First-principles data

crystal & space group & case & theory & remark & result & expt. \\
\hline
monoclinic AsCaP & C2, #5 & - & r2SCAN & - & energy above the convex hull 60 meV per atom; crystal binding energy relative to isolated atoms 3.64 eV atom⁻¹; theoretical density 3.53 g/cm³ & - \\
tetragonal AlCuNi$_2$ & I4/mmm, #139 & +1% biaxial strain in the (001) plane, other dimensions held & HSE06 & - & wavenumber of the lowest-lying optical phonon at the Brillouin zone centre (negative if imaginary) 187.6 cm^-1 & - \\
Gd2ZrO5 & P21/c & - & r2SCAN & - & bulk modulus B$_0$ 159 GPa & - \\
CaGe2O5 & P-1 & holes & r2SCAN + spin-orbit coupling & - & thermoelectric power (TEP) at 900 K with doping of 1e+18 per cubic centimetre 808 μV K⁻¹; thermoelectric power (TEP) at 900 K with doping of 1e+19 per cubic centimetre 609 μV K⁻¹; thermoelectric power (TEP) at 900 K with doping of 1e+20 per cubic centimetre 411 μV K⁻¹; thermoelectric power (TEP) at 900 K with doping of 1e+21 per cubic centimetre 211 μV K⁻¹ & - \\
trigonal CTGS & P321, #150 & neutral Ga vacancy defect, Ga-rich & r2SCAN & - & E$_f$ (unrelaxed) 11.00 eV; change in net magnetisation 1 μB & - \\
VNiPt4 & Cmmm & - & r2SCAN & - & ρλ along the worst axis 16.2 ×10⁻¹⁶ Ω m²; degree of spin polarization of the current 0.0 % & - \\
Tm3FeSi3 & C2/m & - & r2SCAN & - & ρλ along the worst axis 66.8 ×10⁻¹⁶ Ω m² & - \\
rhombohedral rhenium diboride & R-3m, #166 & (10-11) facet & r2SCAN & - & work function φ 5.17 eV & - \\
tetragonal IrNi$_4$ & I4/mmm, #139 & - & PBEsol & - & magnetic moment 0.35 Bohr magnetons per atom & - \\
rhombohedral AsCaLaSe & R3m, #160 & (11-20) facet, 8.6 Å film & optB88-vdW & doubtful: it includes the strain energy of another functional's geometry & E$_{surf}$ 1.10 J/m² & - \\
tetragonal FeLiO$_6$Pb$_2$ & I4/m, #87 & - & PBEsol & - & computed bandgap energy 0.00 eV & - \\
monoclinic Bi$_4$CaScY$_2$ & P2/m, #10 & - & r2SCAN+rVV10 & metallic, and in good metals electrons carry most of the heat & B/G 2.20; v$_l$ 3.41 km/s; shear-wave speed c$_s$ 1.81 km/s; mean acoustic wave velocity 2.03 km/s; Debye temperature 193 K; theoretical minimum κ$_L$ 0.40 W/m-K & - \\
rhombohedral Gd$_3$O$_6$Y & R-3, #148 & (21-34) facet, terminated by GdO$_2$ over Gd & r2SCAN & - & E$_{surf}$ 1.24 J/m² & - \\
tetragonal Ga$_3$Os & P4$_2$/mnm, #136 & - & r2SCAN & - & energy above the convex hull 0.0 meV per atom; crystal binding energy relative to isolated atoms 4.45 eV atom⁻¹; theoretical density 9.30 g/cm³; ΔE$_f$ with SOC -0.283 eV atom⁻¹ & formation enthalpy = -110 kJ/mol (298 K, direct synthesis calorimetry) \\
monoclinic F$_6$KOsTl & C2, #5 & - & r2SCAN & - & Os magnetic moment 1.00 μB & - \\
tetragonal AgF$_4$Yb & I4/mcm, #140 & - & r2SCAN & - & principal component of the electric field gradient at the silver site 9.45 ×10²¹ V/m²; asymmetry parameter η of the Ag EFG tensor 0.54; principal component of the electric field gradient at the fluorine site -3.89 ×10²¹ V/m²; asymmetry parameter η of the F EFG tensor 0.04 & - \\
orthorhombic bismuth niobate & Cmc2$_1$, #36 & - & WC & - & volume 13.7 Å3/atom & BiNbO4 (P-1): volume = 13.55 Å³/atom (diffraction) \\
Ba2AuSb & Fm-3m & (110) surface, 5.7 Å film & HISS & - & VBM depth below vacuum 3.11 eV & - \\
monoclinic C$_8$H$_{12}$CuN$_6$O$_8$ & P2$_1$/c, #14 & - & r2SCAN+rVV10 & - & principal component of the electric field gradient at the copper site -12.6 ×10²¹ V/m²; asymmetry parameter η of the Cu EFG tensor 0.02; modulus of the copper nuclear quadrupole coupling e²Qq/h 67.2 MHz; maximum copper nuclear quadrupole resonance (NQR) frequency 33.6 MHz & - \\
rhombohedral strontium dithionate & R3, #146 & - & r2SCAN+rVV10 & without LO-TO splitting & highest optical phonon frequency at Γ 1229 cm^-1 & - \\
AlInAs$_2$(100) (P-4m2) [zincblende (110)]/AgInSe$_2$(110) (I-42d) heterojunction & - & - & HSE06 & not checked against measurements & hole barrier from AlInAs$_2$ into AgInSe$_2$ 0.43 eV; electron barrier from AgInSe$_2$ into AlInAs$_2$ 0.95 eV & - \\
monoclinic O$_6$ReU & P2$_1$/c, #14 & - & r2SCAN+rVV10 & - & theoretical density 6.96 g/cm³; energy relative to competing phases 32 meV per atom; crystal binding energy relative to isolated atoms 6.36 eV atom⁻¹ & - \\
monoclinic S$_5$SbSc$_6$ & C2/m, #12 & - & r2SCAN & - & S 3p orbital occupancy per atom 4.8; DOS-weighted average of E − E$_F$ over occupied S 3p states -5.52 eV & - \\
tetragonal ordered AlP$_{0.5}$As$_{0.5}$ & P-4m2, #115 & - & PBEsol & without LO-TO splitting & highest optical phonon frequency at Γ 414 cm^-1 & - \\